We ran DFT-r2SCAN on MgZn17In (space group R3m) and found that its L* is 93, its a* value is 0.00, its b* value is -1 and its CIELAB chroma C* is 1.

We ran DFT-r2SCAN on V5MoSb2 (space group P-4m2) and found that its Fermi-level density of states g(EF) in the presence of SOC is 0.49 per eV per atom.

We ran r2SCAN+rVV10 on LaSnTaO6 (space group P-1) (NM calculation) and found that its enthalpy of formation is -3.01 eV per atom.

We ran DFT-HSE06 on ScCrO2Br2 (space group Pmm2) and found that its theoretical direct band gap is 3.16 eV.

When Y2ZrCo2 (space group P4/mbm) is calculated with r2SCAN with spin–orbit coupling, the local orbital moment on Co for spin quantisation along the c axis is 0.052 μ_B and the cobalt orbital moment m_orb for S ∥ a is 0.051 μ_B.

When ZrZnSb2 (space group Amm2) (on the lattice of ZrAlSb2) is calculated with MS-PBEl, the theoretical electronic band gap is 0.00 eV.

We ran r2SCAN+rVV10 on Sn5GeCl12 (space group C2/m) and found that its enthalpy of formation is -1.07 eV per atom.

We ran DFT-r2SCAN on CoPd (space group Cmcm) and found that its magnetic moment per atom is 1.20 μ_B/atom. Measurements on CoPd (Fm-3m) find a saturation moment per atom of 1.16 μB (extrapolated to 0 K and infinite field, magnetic induction).

We ran r2SCAN+U on Cr3O4 (space group I41/amd) and found that its maximum altermagnetic splitting ΔE_max is 0.15 eV and its mean altermagnetic band splitting is 0.031 eV.

We ran DFT-HSE06 on MgCdZnS3 (space group P63mc) and found that its enthalpy of formation is -1.06 eV per atom.

When monolayer GaTe on Re(0001) is calculated with r2SCAN+rVV10 with HSE06 band edges (remark: this method failed a lab check: a barrier's change between two contacts, against spectra), the electron Schottky barrier is 0.519 eV and the hole Schottky barrier is 1.603 eV.

When La3Ni2Ir7 (space group R-3m) is calculated with DFT-r2SCAN, the bulk modulus B is 196 GPa.

When ZnAl2Se4 (space group P-42m) is calculated with DFT-HSE06 (remark: doubtful: the differences between the cells may be largely numerical noise or rounding), the volume per atom is 24.1 Å³/atom. When ZnAl2Se4 (I-4) is measured, the volume is 23.58 Å³/atom (diffraction).

When Cu2FeSbO6 (space group Ibca) is calculated with r2SCAN+U, the Cu-projected spin moment magnitude from a calculation with spin-orbit coupling is 0.71 μ_B and the Fe-projected spin moment magnitude from a calculation with spin-orbit coupling is 3.95 μ_B.

When C5N4 (space group R3c) (biaxially strained by +2% in the (11-20) plane) is calculated with HSE06+D3, the theoretical electronic band gap is 7.71 eV.

When Li2AgPtF8 (space group Cmmm) is calculated with DFT-r2SCAN, the electron m* (∥ a) is 11 m_0 and the electron effective mass me* along the b direction is 50 m_0.

When Cs2Cd2SSe2 (space group C2/m) is calculated with optB86b-vdW, the electron effective mass is 0.22 m_0.

We ran r2SCAN+U shifted to the HSE06 gap on Li2NiGaO4 (space group P2/m) and found that its refractive index n (λ → ∞) is 2.22, its optical dielectric constant is 4.95, its refractive index at 589 nm is 2.67, its optical anisotropy Δn in the long-wavelength limit is 0.345, its birefringence at a wavelength of 589 nm is 0.642 and its direct-transition absorption onset at α = 1 × 10⁴ cm⁻¹ is 2.23 eV.

We ran DFT-r2SCAN on TlFeC3O4N (space group P213) and found that its principal component of the electric field gradient at the nitrogen site is -1.55 ×10²¹ V/m², its EFG asymmetry parameter η at the N site is 0.00, its magnitude of the N quadrupole coupling constant is 0.767 MHz and its highest ν_NQR(N) is 0.576 MHz.

We ran DFT-r2SCAN on MgAl2Zr7N11 (space group Cm) (wavelength: 555, thickness: 200) and found that its smallest eigenvalue of the plasma frequency tensor is 0.08 eV, its ratio of the second-largest to the largest principal plasma energy is 0.96, its reflectance R at λ = 555 nm is 12 %, its localized surface plasmon resonance quality factor −ε1/ε2 at 555 nm is 0.00, its CIE 1976 lightness (L*) is 43 and its a* (redness/greenness) is 5.

We ran DFT-r2SCAN on CsSn2(AsO4)3 (space group R-3c) and found that its principal component of the electric field gradient at the arsenic site is -1.94 ×10²¹ V/m², its EFG asymmetry parameter η at the As site is 0.28, its magnitude of the As quadrupole coupling constant is 14.6 MHz and its highest ν_NQR(As) is 7.38 MHz.

When Fe3Si (space group P4/mmm) is calculated with DFT-r2SCAN, the enthalpy of formation is -0.14 eV per atom. In the lab, Fe3Si (Fm-3m) shows a formation enthalpy of -93.8 kJ/mol, or -0.243 eV/atom (298 K).

When a neutral C interstitial in Ti3AuH3 (space group Pm-3n) (28-atom cell) is calculated with DFT-PBEsol, the N(E) within ~0.4 eV of EF is 0.536 states/eV per atom.

We ran HISS on In6Ga2Bi (space group C2/m) (remark: doubtful) and found that its N(E) within ~0.2 eV of EF is 0.375 states/eV per atom.

We ran DFT-r2SCAN on La5CuPb3 (space group P63/mcm) and found that its worst-axis resistivity scaling figure of merit ρ0 × λ is 83.2 ×10⁻¹⁶ Ω m² and its spin polarisation of the current is 68 %.

When Ge3SiO8 (space group P3221) is calculated with DFT-r2SCAN, the static relative permittivity is 5.5.

We ran r2SCAN+rVV10 shifted to the HSE06 gap on Fr2Ni3Se4 (space group Fmmm) and found that its n (E ∥ a, λ = 589 nm) is 2.90, its refractive index nb at 589 nm is 2.90 and its index of refraction for c-polarized light (589 nm) is 2.71.

We ran r2SCAN+rVV10 on Tl4TiO3S (space group P21/m) and found that its mass per unit volume is 7.61 g cm⁻³ and its crystal binding energy relative to isolated atoms is 4.39 eV per atom.

When AlF3(10-14) on a ScF3(110) substrate is calculated with r2SCAN+rVV10, the work of separation W_sep is 1.47 J m⁻², the shortest interatomic distance across the interface is 1.80 Å and the interface dipole Δ is 0.938 eV.

We ran DFT (LDA) on GaGeSb (space group P-3m1) and found that its C33 is 119.3 GPa, its C44 is 32.52 GPa, its νH is 0.252, its Vickers hardness predicted by an empirical model is 5.226 GPa, its longitudinal acoustic velocity (polycrystalline average) is 4.304 km s⁻¹ and its shear sound speed (polycrystalline) is 2.480 km s⁻¹.

When the LaScO3/LaAl0.5In0.5O3 heterojunction, strained to LaAl0.5In0.5O3 (001) is calculated with a dielectric-dependent hybrid with spin–orbit coupling, the ΔEv (LaScO3 relative to LaAl0.5In0.5O3) is 0.090 eV, the theoretical band gap of LaScO3 is 6.209 eV and the theoretical band gap of LaAl0.5In0.5O3 is 6.271 eV.

We ran DFT-r2SCAN on ScHf3Ni2 (space group Pmc21) and found that its worst-axis resistivity scaling figure of merit ρ0 × λ is 57.5 ×10⁻¹⁶ Ω m².